| Compound | Symmetry | System | experimental value | Functional | Volume per atom [Å³/atom] |
|---|---|---|---|---|---|
| orthorhombic Ag1 Mg1 Sc1 | Pnma | - | - | r2SCAN meta-GGA | 20.3 |
| trigonal Y1 Zn8 Zr3 | P3m1 | - | - | r2SCAN meta-GGA | 17.2 |
| trigonal ordered Ba0.5Sr0.5AgAs | P-3m1 | - | - | PET-OMAD-S (machine-learned potential) | 25.4 |
| tetragonal Co3 Ga4 V1 | P4/mmm | - | - | DFT (PBEsol) | 12.0 |
| triclinic Ga8 O28 Pb1 Ti7 | P1 | - | - | HSE06 hybrid DFT | 12.9 |
| tetragonal Cu2 Pd1 Y3 | P4/mmm | - | - | r2SCAN meta-GGA | 21.0 |
| PrCu3Ru4O12 | Im-3 | - | - | r2SCAN+U | 10.5 |
| AuSiAs | Cc | - | - | r2SCAN+rVV10 | 20.2 |
| Ti2VMoN2 | Imm2 | - | - | PET-OMAD-S (machine-learned potential) | 11.6 |
| ZrV3N4 | Pm-3m | - | - | r2SCAN meta-GGA | 9.7 |
| orthorhombic Nb1 O7 Sb3 | C2221 | - | - | DFT (PBEsol) | 14.0 |
| tetragonal Al1 B2 Ru2 | P4/mbm | - | - | r2SCAN+SOC | 10.2 |
| trigonal Al3 As2 Ga3 P4 | P3m1 | - | - | DFT-LDA | 20.6 |
| monoclinic Cu1 Fe1 Li1 S4 Sn1 | Pc | - | - | r2SCAN meta-GGA | 20.6 |
| cubic Al1 Ba1 Mg1 Sr1 | F-43m | - | - | r2SCAN meta-GGA | 35.8 |
| monoclinic Ga4 Mn1 O8 | C2/m | - | - | r2SCAN+U | 10.9 |
| monoclinic O5 Ti3 | C2/m | - | volume = 10.93 Å³/atom (diffraction) | r2SCAN meta-GGA | 11.5 |
| monoclinic Ca2 O5 Te1 | C2/c | - | - | r2SCAN meta-GGA | 13.3 |
| Nb3Au | P4/nmm | - | Nb3Au (Pm-3n): volume = 17.66 Å³/atom (diffraction) | HSE12 | 17.7 |
| hexagonal Al3 Rh1 Sc3 Si2 | P-62m | - | - | r2SCAN meta-GGA | 17.0 |
| orthorhombic N4 Y1 Zr3 | Cmmm | - | - | MACE-MPA-0 (machine-learned potential) | 12.7 |
| (V0.125In0.875)2O3 | R-3c | random mixed crystal | - | r2SCAN+U | 12.4 |
| orthorhombic Rh1 V1 | Cmmm | - | Rh1 V1 (P4/mmm): volume = 13.58 Å³/atom (diffraction) | HISS | 13.1 |
| orthorhombic Al2 Mn3 Si4 | Cmcm | - | - | r2SCAN meta-GGA | 12.9 |
| HgS | P42/mnm | - | HgS (F-43m): volume = 25.05 Å³/atom (diffraction) | r2SCAN+rVV10 | 26.8 |
| PbSn2I6 | R-3m | - | - | r2SCAN+rVV10 | 41.2 |
| rhombohedral Al1 B6 Ba7 O18 | R-3 | - | - | r2SCAN meta-GGA | 14.6 |
| Gd2CrN2 | I4/mmm | - | - | r2SCAN meta-GGA | 15.9 |
| tetragonal Li1 Sr6 Tl1 | I4/mmm | - | - | r2SCAN meta-GGA | 45.5 |
| monoclinic Li1 Mg3 N4 Sr1 Y1 | C2/m | - | - | r2SCAN meta-GGA | 13.2 |
| orthorhombic Ba3 I8 Sn1 | C222 | - | - | r2SCAN+rVV10 | 52.4 |
| cubic Au2 Ga1 Mg1 | Fm-3m | - | Au2 Ga1 Mg1 (P63/mmc): volume = 17.91 Å³/atom (297 K, diffraction) | PET-MAD-S 1.6 (machine-learned potential) | 17.0 |